Calculated properties

Formula; Symmetry; System; Theory; Result; experimental value
cadmium indium telluride (Cd₇In₂Te₁₀); C2; -; r²SCAN+rVV10; "mh* along the heaviest direction 1.20 mₑ; energy separation between the highest and second-highest valence bands at the VBM k-point 0.00 eV; minimum energy separation to the next conduction band for states near the CBM 0.50 eV; closest approach in energy of the top valence band to the next lower band around the VBM 0.00 eV; absolute CBM offset between spin channels 0.00 eV; energy separation between the VBM and the opposite-spin valence band edge 0.00 eV"; -
TiVN2; R-3m; no spin; DFT-r2SCAN; "shear modulus 198 GPa; Young's modulus 490 GPa"; -
intermetallic W₂Al₃; I4/mmm; -; DFT-PBEsol; "a 3.324 Å; lattice constant c 13.78 Å; crystallographic density Dx 9.787 g/cm³; mean nearest-neighbour (NN) spacing 2.644 Å"; -
fcc La; Fm-3m; -; DFT (LDA); volume per atom 32.4 Å³/atom; volume 37.13 Å³/atom (diffraction)